Computed values

| crystal | symmetry | system | functional | remark | result | measured |
|---|---|---|---|---|---|---|
| Ni2B | Fm-3m, No. 225 | - | DFT-r2SCAN | - | crystallographic density Dx 7.62 g/cc; energy of cohesion 5.42 eV per atom; N(EF) 0.401 per eV per atom | Ni2B (I4/mcm): density 7.9 g/cm³ (298 K) |
| Fe2Ba4S4I5 | I4/m, No. 87 | - | DFT-r2SCAN | - | crystallographic density Dx 4.72 g/cc; E_hull (compound itself excluded from the hull) -39 meV per atom; energy of cohesion 4.15 eV per atom | - |
| Si–Al–Ge–Y–O glass (20.3 at.% Si, 6 at.% Al, 4.6 at.% Ge, 4.2 at.% Y and 65 at.% O) | - | - | r²SCAN+rVV10 | a learned potential made the glass | dens. 2.945 g/cc; Young's modulus 71.035 GPa; avg. CN of cations 4.327; average nearest-neighbor bond length 1.796 Å; per-atom formation energy -2.919 eV per atom | - |
| ordered Ba1.5Sr0.5CuSe2 | P3, No. 143 | - | DFT-r2SCAN | - | crystallographic density Dx 5.15 g/cc; E_hull (compound itself excluded from the hull) 64 meV per atom; energy of cohesion 4.43 eV per atom; N(EF) 0.05 per eV per atom | - |
| amorphous La0.74Ti0.26O1.63 | - | - | r²SCAN+rVV10 | a learned potential made the glass | mass density ρm 5.80 g/cc | - |
| FeKP2O7 | P21/c, No. 14 | - | r²SCAN+U | - | crystallographic density Dx 3.05 g/cc; E_hull (compound itself excluded from the hull) -42 meV per atom | - |
| amorphous Ge0.4Se0.244Te0.216Si0.14 | - | - | a learned potential | - | dens. 4.547 g/cc; total atomic number density 34.306 atoms/nm³; mean coordination number 3.119 | - |
| HfMg4N4 | R-3m, No. 166 | - | DFT-r2SCAN | - | crystallographic density Dx 5.40 g/cc; energy of cohesion 4.74 eV per atom | - |
| A-site-ordered perovskite Cr4Cu3LaO12 | - | - | r²SCAN+U | - | crystallographic density Dx 6.18 g/cc; E_hull (compound itself excluded from the hull) 19 meV per atom | - |
| RuIn36Te18Se17 | P3m1, No. 156 | - | r²SCAN+rVV10 | - | crystallographic density Dx 5.76 g/cc; E_hull (compound itself excluded from the hull) 63 meV per atom; energy of cohesion 3.15 eV per atom; N(EF) 0.11 per eV per atom | - |
| CaPtGa2O5 | Pccn | - | DFT-r2SCAN | - | crystallographic density Dx 6.96 g/cc; E_hull (compound itself excluded from the hull) 77 meV per atom; energy of cohesion 5.03 eV per atom | - |
| V2GaN | P63/mmc | - | DFT-r2SCAN | - | crystallographic density Dx 6.61 g/cc; E_hull (compound itself excluded from the hull) 7 meV per atom; energy of cohesion 5.11 eV per atom; N(EF) 0.68 per eV per atom | - |
| AlMn3Ti2 | C2/m, No. 12 | - | DFT-r2SCAN | - | crystallographic density Dx 5.47 g/cc; energy of cohesion 3.97 eV per atom; N(EF) 0.97 per eV per atom | - |
| Zr6ON5 | C2/m | - | DFT-r2SCAN | - | crystallographic density Dx 7.25 g/cc; E_hull (compound itself excluded from the hull) 53 meV per atom; energy of cohesion 7.14 eV per atom; N(EF) 0.37 per eV per atom | - |
| CoLaSi | P4/nmm, No. 129 | - | DFT-PBEsol | - | crystallographic density Dx 6.545 g/cc; mean nearest-neighbour distance 2.540 Å; a-axis length 3.999 Å; lattice constant c 7.167 Å; mean bond length between the La site and its 8 nearest neighbours 3.022 Å | a = 4.083, c = 7.194 Å |
| Ir3Co2Ti3 | P-62m, No. 189 | - | DFT-r2SCAN | - | crystallographic density Dx 12.73 g/cc; mean nearest-neighbour distance 2.507 Å; a-axis length 6.590 Å; lattice constant c 2.907 Å; mean bond length between the Ir site and its 12 nearest neighbours 2.742 Å | - |
| PdSi6 | P-3m1, No. 164 | - | DFT-r2SCAN | - | crystallographic density Dx 3.41 g/cc; E_hull (compound itself excluded from the hull) 44 meV per atom; energy of cohesion 4.69 eV per atom; N(EF) 0.11 per eV per atom | - |
| Sn3Be8RhSi4As16 | I-4, No. 82 | - | DFT-r2SCAN | - | crystallographic density Dx 4.74 g/cc; E_hull (compound itself excluded from the hull) 82 meV per atom; energy of cohesion 3.66 eV per atom; N(EF) 0.12 per eV per atom | - |
| Ti2O3 | C2/c | - | r²SCAN+U | - | crystallographic density Dx 4.40 g/cc | Ti2O3 (hexagonal, R-3c): density 4.6 g/cm³ (theoretical density) |
| Cu2RuTi2 | I4/mmm, No. 139 | - | DFT-r2SCAN | - | crystallographic density Dx 7.90 g/cc; E_hull (compound itself excluded from the hull) 22 meV per atom; energy of cohesion 5.08 eV per atom; N(EF) 0.57 per eV per atom | - |
| In6Sc9CTe18 | Cm, No. 8 | no spin | r²SCAN+rVV10 | - | crystallographic density Dx 5.59 g/cc; energy of cohesion 4.08 eV per atom; N(EF) 0.275 per eV per atom | - |
| amorphous Sn46In32Zn22 oxide | - | - | r²SCAN+rVV10 | a learned potential made the glass | dens. 6.483 g/cc; Young's modulus 109.027 GPa; avg. CN of cations 5.451; average nearest-neighbor bond length 2.083 Å; per-atom formation energy -1.726 eV per atom | - |
| InB2P2Sb | P3m1, No. 156 | - | DFT-r2SCAN | - | crystallographic density Dx 4.840 g/cc; mean nearest-neighbour distance 2.169 Å; a-axis length 3.692 Å; lattice constant c 9.304 Å; mean bond length between the In site and its 4 nearest neighbours 2.459 Å | - |
| Sc2PbSnO6 | R-3 | - | DFT-PBEsol | - | crystallographic density Dx 6.051 g/cc; mean nearest-neighbour distance 2.087 Å; a-axis length 5.668 Å; lattice constant c 15.15 Å; mean bond length between the Sc site and its 6 nearest neighbours 2.147 Å | - |